Calculated properties

Measurements on unstrained NiS2 (pyrite, Pa-3) find a band gap of 0.3 eV.
Q: What does HISS give for NiS2 in P63mc, no. 186 (-3.6% uniaxial strain along [11-20])?
A: The calculated bandgap is 0.00 eV.

Task: estimate the HSE06 hybrid DFT result for Sn2Zn3Sr in C2/m, no. 12.
Answer: calculated bandgap 0.00 eV

Q: What does r2SCAN+rVV10 give for K3PaTe4 in Cmmm?
A: The calculated bandgap is 0.88 eV.

Task: estimate the HSE06 hybrid DFT result for Na3Y3PtO8 in R-3m.
Answer: calculated bandgap 3.56 eV

Task: estimate the DFT (PBEsol) result for Hf2BiYO8 in P-1, no. 2.
Answer: calculated bandgap 1.88 eV

Task: estimate the HSE06 hybrid DFT result for Y2TeSe2 in Immm.
Answer: calculated bandgap 2.08 eV

Task: estimate the HSE06 hybrid DFT result for SnCu2Cl6 in R3, no. 146.
Answer: calculated bandgap 2.17 eV

Q: What does r2SCAN meta-GGA give for Ti2Sb in Pnma?
A: The calculated bandgap is 0.00 eV.

Task: estimate the r2SCAN meta-GGA result for TiZrCo4Si4 in Pmmn, no. 59 (2 + 2 superlattice).
Answer: calculated bandgap 0.00 eV

Q: What does DD-r2SCANH give for ZnHgCa2S4 in R3m, no. 160?
A: The calculated bandgap is 2.54 eV.

Q: What does HSE06 hybrid DFT give for NpCs2O2F4 in C2/m, no. 12?
A: The calculated bandgap is 4.23 eV.

In experiments on unstrained SnSe0.8Te0.2 (alloy, Pnma), the optical gap is 0.6 eV (298 K, Te content approximately 20%, near solubility limit).
Task: estimate the DFT (PBEsol) result for Sn5Se4Te in I4/mmm (on the lattice of Pb5Se4Te).
Answer: calculated bandgap 0.00 eV

Q: What does BEEF-vdW give for Bi2In2Se5 in P-3m1, no. 164 (-1.5% biaxial strain in the (0001) plane)?
A: The calculated bandgap is 0.00 eV.

Task: estimate the r2SCAN+SOC result for CrRu3 in Pm-3m.
Answer: calculated bandgap 0.00 eV

Task: estimate the HSE06 hybrid DFT result for the (100) surface of TaTi2Si3 in P2/m (11.2 Å film).
Answer: calculated bandgap 0.00 eV

Task: estimate the revTPSS result for AlIn3Zn2O8 in R-3m, no. 166.
Answer: calculated bandgap 1.69 eV

Task: estimate the DFT (PBEsol) result for α-Bi2SeO5 in Aem2.
Answer: calculated bandgap 2.79 eV

Q: What does DD-RSH-CAM with spin-orbit coupling give for ThSrP2 in P63/mmc, no. 194?
A: The calculated bandgap is 0.76 eV.

Task: estimate the HSE06 hybrid DFT result for Li3SrP2 in C2/m.
Answer: calculated bandgap 0.88 eV

Task: estimate the DSH result for Ca4AsSe2Cl in I4/mmm, no. 139.
Answer: calculated bandgap 2.83 eV

Task: estimate the HSEsol result for Cs12YHg12Sb11Se36 in Cm (no spin).
Answer: calculated bandgap 1.85 eV

Task: estimate the HSE06 hybrid DFT result for InZn2AgSr in Imm2, no. 44.
Answer: calculated bandgap 0.00 eV

Task: estimate the HSE06 hybrid DFT result for wolframite TaInO4 (+1% biaxial strain in the (010) plane).
Answer: calculated bandgap 5.18 eV

Q: What does N12-SX give for AgScSe2 in R3m, no. 160 (+3% uniaxial strain along [0001])?
A: The calculated bandgap is 1.56 eV.

Experimentally, unstrained CrAgP2S6 (P2/c) has an optical gap of 1.32 eV (300 K, absorption onset from transmission and reflection).
Q: What does HSE06 hybrid DFT give for CrAgP2S6 in P2/c, no. 13 (-1.2% uniaxial strain along [001]) (remark: not the ground state; doubtful: the step to a band edge, which was taken from another method's bands, may not hold here)?
A: The calculated bandgap is 2.16 eV.

Q: What does HSE06 hybrid DFT give for CrTa7 in I4/mmm, no. 139 (on the lattice of V7Cr)?
A: The calculated bandgap is 0.00 eV.

Task: estimate the r2SCAN+rVV10 result for PtMnMgCuSe4 in R3m, no. 160.
Answer: calculated bandgap 0.00 eV

Q: What does mBJ give for SnTiCa2O6 in Fm-3m, no. 225 (on the lattice of Pb2TiSnO6)?
A: The calculated bandgap is 3.90 eV.

Task: estimate the HSE06 hybrid DFT result for MgB2C2 in Cmce, no. 64.
Answer: calculated bandgap 1.89 eV

Task: estimate the HSE06 hybrid DFT result for anti-Ruddlesden–Popper Bi2Ca4O.
Answer: calculated bandgap 1.42 eV

Task: estimate the HSE06 hybrid DFT result for CeLiBr5 in C2/c, no. 15.
Answer: calculated bandgap 2.27 eV

Q: What does HSE06 hybrid DFT give for IrRuScSi2 in I-4m2, no. 119?
A: The calculated bandgap is 0.00 eV.